Task: estimate the DFT (r2SCAN) result for monoclinic Sr₁₁Cd₆Sb₁₂ in No. 12.
Answer: r2SCAN band gap without spin-orbit coupling 0.55 eV

Task: estimate the DFT (r2SCAN) result for InN in F-43m.
Answer: slope of ω(P) for the highest-energy phonon 5.3 cm-1/GPa, Grüneisen parameter of the highest-frequency mode 1.61, min. Grüneisen γ (modes ≥ 50 cm-1) 1.61 and B 140 GPa
Experimentally, InN (P63mc) has a bulk modulus of 125.5 GPa (powder, x-ray diffraction in a diamond-anvil cell).

Task: estimate the r2SCAN with HSE06 band edges result for Sr vacancy in SrCa3O4 in Pm-3m.
Answer: full width at half maximum of the emission band at 300 K for electron capture at charge -1 0.55 eV

Q: What does r2SCAN+rVV10 give for Fm-3m Na2O(110) on Fm-3m PbS(100)?
A: The ideal work of separation (W_sep) is 0.754 J/m², the shortest nearest-neighbor distance across the interface is 2.24 angstrom and the interfacial dipole is -1.60 eV.

Q: What does r2SCAN+rVV10 give for tetragonal SrCa₄Te₅ in No. 139?
A: The Te 5s PDOS per atom integrated over occupied states is 1.8, the normalized first moment of the occupied Te 5s projected density of states about the VBM is -10.01 eV, the Te 5p PDOS per atom integrated over occupied states is 5.4 and the normalized first moment of the occupied Te 5p projected density of states about the VBM is -1.58 eV.

Q: What does r2SCAN+rVV10 give for Cs2ZrCl8 in C2/m?
A: The mh* (∥ b) is 1.6 m_e, the mh at 13° to the (100) plane normal is 4.7 m_e and the hole effective mass at 13° from the c axis is 16 m_e.

Task: estimate the r2SCAN+rVV10 result for orthorhombic TiSi (001) on cubic GaN (111)A.
Answer: shortest nearest-neighbor distance across the interface 1.76 angstrom and interfacial dipole -1.48 eV

Q: What does r2SCAN+rVV10 give for triclinic Gd₆IrCl₁₀ in No. 2?
A: The cell volume per atom is 28.1 Å3/atom.